Simulation summary

Calculations on ErCrO$_{4}$ in I4$_{1}$/a, tetragonal with r2SCAN+U yield a volume of 11.4 Å³/atom. Measurements on ErCrO4 (I41/amd) find a volume of 12.89 Å³/atom (diffraction).